Calculated properties

Compound & Symmetry & lab value & Theory & Result \\
\hline
La$_{2}$SbTe & #123 & - & DFT (LDA) & V/N 33 Å³/atom \\
CeScO3 & Pnma & bulk modulus = 177 GPa (orthorhombic perovskite, 300 K, synchrotron powder XRD) & r2SCAN+U & incompressibility 169 GPa \\